DFT results

O3-NaCoO2 in R-3m was studied in GGA-PBEsol, where its lowest zone-center optical phonon frequency (negative if imaginary) equals 197.5 cm^-1, its mean phonon thermal conductivity κ$_{ph}$ at a temperature of 300 K equals 36.08 W/m·K, its 300 K lattice thermal conductivity (LTC) transverse to the c axis equals 47.58 W/m·K, its lattice thermal conductivity κ$_{L}$ along c at 300 K equals 13.08 W/m·K and its average κ$_{L}$ at 300 K (isotopically pure) equals 36.11 W/m·K. When it is measured, the thermal conductivity is 37 W/(m K) (in the basal plane, 300 K).
a P4/nmm LaOBr(001)/I4/mmm WSi$_{2}$(101) junction was studied in r²SCAN+rVV10 (remark: this method missed its lab check), where its total (electronic + ionic) out-of-plane dielectric constant of the film equals 11.1.
Within r²SCAN, Ti6O in P-31c is found to have an interband ε$_{2}$ at 3 eV of 17 and an interband ε$_{2}$ at 5 eV of 6.3.
SrIr$_{2}$Sn$_{2}$ in P4/nmm, tetragonal was studied in r²SCAN, where its density of states at the Fermi level equals 0.47 per eV per atom.
Within r²SCAN+rVV10, Sr$_{4}$Ga$_{2}$Bi$_{5}$ in P2/m, monoclinic is found to have a ħω_p (intraband, unscreened) of 3.32 eV, a minimum unscreened plasma energy over polarizations of 2.75 eV, a lowest plasmon energy of 11.19 eV, an α$_{s}$ (opaque sample) of 49 %, a visible transmittance T$_{vis}$ at a film thickness of 10 nm of 33 % and a spectral extent of optical hyperbolicity of 0.00 eV.
Within r²SCAN+rVV10, stannite-type Cu2HgSnTe4 is found to have a combined compliance S11 + S12 (0 K) of 18.3 1/TPa, a compliance coefficient S13 (0 K) of -11.7 1/TPa and a compliance coefficient S33 (0 K) of 29.7 1/TPa.
Within r²SCAN, ZrO$_{2}$ in P4/nbm, tetragonal is found to have an E_above_hull of 36 meV/atom, an E$_{coh}$ of 7.50 eV/atom and a density of 6.10 g cm⁻³. Experimentally, ZrO2 (monoclinic, P21/c) has a cohesive energy of 7.63 eV per atom (atomization enthalpy at 298 K, thermochemical cycle). Experimentally, ZrO2 (phase not stated) has a density of 5.68 g/cm³ (powder, 298 K).
Within r²SCAN, AcPdGa in P$\bar{6}$m2, hexagonal is found to have an EFG tensor eigenvalue V$_{zz}$ for Ga of 8.70 ×10²¹ V/m², a (V$_{xx}$ − V$_{yy}$)/V$_{zz}$ at the Ga site of 0.00, a magnitude of the Ga quadrupole coupling constant of 36.0 MHz and a highest ν$_{NQR}$(Ga) of 18.0 MHz.
Co$_{10}$GeB$_{3}$ in Fm$\bar{3}$m, cubic was studied in r²SCAN, where its EFG tensor eigenvalue V$_{zz}$ for Ge equals 0.00 ×10²¹ V/m², its EFG tensor eigenvalue V$_{zz}$ for B equals 0.21 ×10²¹ V/m², its (V$_{xx}$ − V$_{yy}$)/V$_{zz}$ at the B site equals 0.00, its magnitude of the B quadrupole coupling constant equals 0.210 MHz and its highest ν$_{NQR}$(B) equals 0.105 MHz.
Within r²SCAN with HSE06 band edges, lanthanum replacing calcium in SrCa(CO$_{3}$)$_{2}$ in Pmc2$_{1}$, orthorhombic (in the growth limit that most favours this defect) (remark: further charges may be stable) is found to have a defect formation energy at the valence band maximum (q = +1) of -2.72 eV, a defect formation energy at the valence band maximum (q = 0) of 2.35 eV and a defect formation energy at the valence band maximum (q = -1) of 7.39 eV.
Electron carriers in CdInSbSe in R3m, rhombohedral was studied in r²SCAN with spin–orbit coupling (remark: The undoped crystal's own electrons and holes change the coefficient by 10 μV/K or more up to 10¹⁸ per cm³ at 300 K, up to 10¹⁹ at 600 K and up to 10¹⁹ at 900 K, and the second set's often at heavier doping and lower temperature too. Those values hang on the gap, and on giving electrons and holes the same relaxation time. r2SCAN usually makes a gap too narrow. HSE06 gives these bands a gap of 0.18 eV), where its (PF/τ)_max (300 K) equals 0.80 ×10¹⁰ W/(m K² s), its (PF/τ)_max (600 K) equals 2.8 ×10¹⁰ W/(m K² s) and its (PF/τ)_max (900 K) equals 5.6 ×10¹⁰ W/(m K² s).
MgCd$_{3}$Te$_{4}$ in P3m1, trigonal (ε = +2% along [1$\bar{1}$00], all other strain components zero) was studied in r²SCAN, where its lowest zone-center optical phonon frequency (negative if imaginary) equals 24.81 cm^-1.
BaCaB$_{2}$O$_{5}$ in C2, monoclinic was studied in r²SCAN (remark: without LO-TO splitting), where its highest phonon wavenumber at q = 0 (without LO–TO splitting) equals 1344 cm^-1.
Within HSE, MgZn$_{5}$S$_{4}$Te$_{2}$ in Cm, monoclinic is found to have a calculated band gap of 1.95 eV.
Within r²SCAN+rVV10, bilayer VIrTe$_{4}$ is found to have an interlayer normal stiffness of 72.5 GPa/nm, a shear stiffness per unit area of 23.6 GPa/nm and an interlayer distance between facing atomic planes of 2.70 Å.
Within r²SCAN+rVV10, R-3m Y2C(10-14) on Pmc21 ScAlN2(010) [wurtzite (10-10)] is found to have a closest atomic contact across the interface of 2.26 Å and an interface dipole Δ of 1.50 eV.
Nb3CuAl3Si2 in P-62m was studied in r²SCAN, where its volume-normalised absorption cross-section of a small spherical particle in water over 400–700 nm equals 11 μm²/μm³ and its volume-normalised absorption cross-section of a small spherical particle in water over 700–1350 nm equals 3.4 μm²/μm³.
ScHfCoZn in P4mm, tetragonal (spin-polarized, FM) was studied in r²SCAN, where its electronic density of states near the Fermi level (within about 0.4 eV) equals 0.533 states/eV per atom and its spin polarization P close to the Fermi level equals 17.41 %.
Fluorine replacing oxygen (5-fold site) in MgLa$_{2}$TiO$_{6}$ in C2/m, monoclinic (site fraction 1/18) was studied in DD-r²SCANH, where its calculated E$_{LUMO}$ − E$_{HOMO}$ equals 0.000 eV, its M$_{tot}$ per cell equals 1 μB and its highest spin moment of any atom equals 0.353 μB.
Within r²SCAN, Ca$_{2}$PdAl$_{6}$ in P$\bar{3}$m1, trigonal is found to have a distance between the nearest palladium and aluminum atoms of 2.63 Å and a distance between the nearest calcium and aluminum atoms of 3.14 Å.
Within r²SCAN with hybrid band edges, Si with an Y$_{0.8}$Al$_{0.2}$O$_{1.5}$ overlayer (remark: a learned potential made the glass; this method failed its lab check) is found to have a conduction band discontinuity ΔE$_{c}$ (positive if higher in Y$_{0.8}$Al$_{0.2}$O$_{1.5}$) of 2.044 eV and a valence band discontinuity ΔE$_{v}$ (positive if higher in Si) of 2.935 eV.
Within r²SCAN, AgCrSnS$_{4}$ in Imma, orthorhombic (temperature: 300 K) is found to have a 100 × F$_{cubic}$/F$_{harmonic}$ at classical thermal displacements of 18, a 100 × τ$_{4ph}$⁻¹/τ$_{total}$⁻¹ for heat-carrying modes of 9 and a percentage contribution of tunneling to thermal conductivity of 4.
Within r²SCAN, ZnInAlS$_{4}$ in I$\bar{4}$, tetragonal is found to have a highest electromechanical coupling k² in the thickness-shear mode of 2.4 %, a largest effective e$_{31}$ of a substrate-clamped film of 0.26 C/m² and a maximum energy harvesting figure of merit of 0.95 GPa.
Within r²SCAN+rVV10 with HSE06 band edges, LaOI on MgAl2S4 is found to have a conduction band discontinuity ΔE$_{c}$ (positive if higher in LaOI) of 0.445 eV.
YSc$_{2}$C$_{2}$ in P$\bar{3}$m1, trigonal was studied in r²SCAN, where its density equals 3.682 g cm⁻³, its ⟨d$_{NN}$⟩ equals 2.306 Å, its mean bond length at the Y site for 3-fold coordination equals 2.581 Å and its mean bond length at the Sc site for 3-fold coordination equals 2.237 Å.
Mn$_{2}$FeAl$_{3}$ in P4/mmm, tetragonal (-2% (001) biaxial strain) was studied in r²SCAN, where its magnetization M equals 0.06 Bohr magnetons per atom.
N vacancy in MgAl2SiN4 in I-42m was studied in HSE, where its acceptor ionization energy (0/-1) equals 4.46 eV and its (0/-1) thermodynamic transition level below the conduction band edge equals 0.03 eV.
Sr$_{2}$MgAlN$_{3}$ in Pc, monoclinic was studied in r²SCAN, where its calculated band gap equals 2.37 eV.
BaIn$_{2}$Sb$_{4}$ in Pnma, orthorhombic was studied in r²SCAN+rVV10, where its average volume per atom equals 32.7 Å3/atom.
NaAu2 in Fd-3m was studied in r²SCAN, where its free-carrier plasma frequency equals 5.8 eV, its RMS Fermi speed equals 1.04 ×10⁶ m/s, its Fermi-level density of states g(E$_{F}$) summed over spin equals 0.24 per eV per atom, its electron–phonon coupling constant λ equals 0.30, its electron–phonon transport coupling constant λ$_{tr}$ equals 0.30 and its phonon energy at which the cumulative transport electron-phonon coupling reaches half its total equals 7.0 meV.
the BaRh$_{5}$P$_{3}$ (001) surface in Cmcm, orthorhombic was studied in r²SCAN, where its electron work function equals 2.71 eV.
Within r²SCAN+rVV10, Y$_{6}$AlS$_{3}$ in P2$_{1}$/m, monoclinic is found to have an average volume per atom of 24.9 Å3/atom.